Compound & Symmetry & Case & Functional & Computed band gap [eV] & expt. \\
\hline
rock-salt strontium oxide & Fm$\bar{3}$m, no. 225 & r2SCAN-optimized structure & PBEsol with ACBN0's U's & 5.63 & band gap = 5.8 eV \\
tetragonal NiGe (nickel germanide) & P4/nmm, no. 129 & (110) plane strained biaxially by -1.5% & HISS & 0.00 & - \\
B2 RuAl & Pm-3m & - & mBEEF & 0.00 & band gap = 0 eV (metallic, no gap) \\
orthorhombic BeMgS$_3$Zn & Pmn2$_1$, no. 31 & - & r²SCAN+rVV10 & 2.95 & - \\
trigonal S$_6$Se$_4$SnTi$_4$ & P3m1, no. 156 & pressurized to 0.5 GPa & r²SCAN-L & 0.00 & - \\
orthorhombic Ba$_2$O$_7$Sb$_2$ & Imma, no. 74 & fixed Sr$_2$Sb$_2$O$_7$ cell & TM & 1.82 & - \\
tetragonal Mg$_2$P$_4$PbSi & I$\bar{4}$, no. 82 & fixed Mg$_2$PbSiAs$_4$ cell & HISS & 1.87 & - \\
tetragonal AuGaNiPt & P4/mmm, no. 123 & m/n superlattice, m = 2, n = 2 & hybrid DFT (HSE06) & 0.00 & - \\
triclinic AgMnO$_3$ & P$\bar{1}$, no. 2 & - & hybrid DFT (HSE06) & 0.85 & - \\
monoclinic PSbSnSr$_2$ & P2$_1$/m, no. 11 & - & hybrid DFT (HSE06) & 0.83 & - \\
cubic B$_6$Cs$_2$H$_{24}$LiY & Fm$\bar{3}$, no. 202 & - & hybrid DFT (HSE06) & 6.29 & - \\
monoclinic Ca$_2$CoF$_8$Sr & P2/m, no. 10 & - & r²SCAN+U & 4.76 & - \\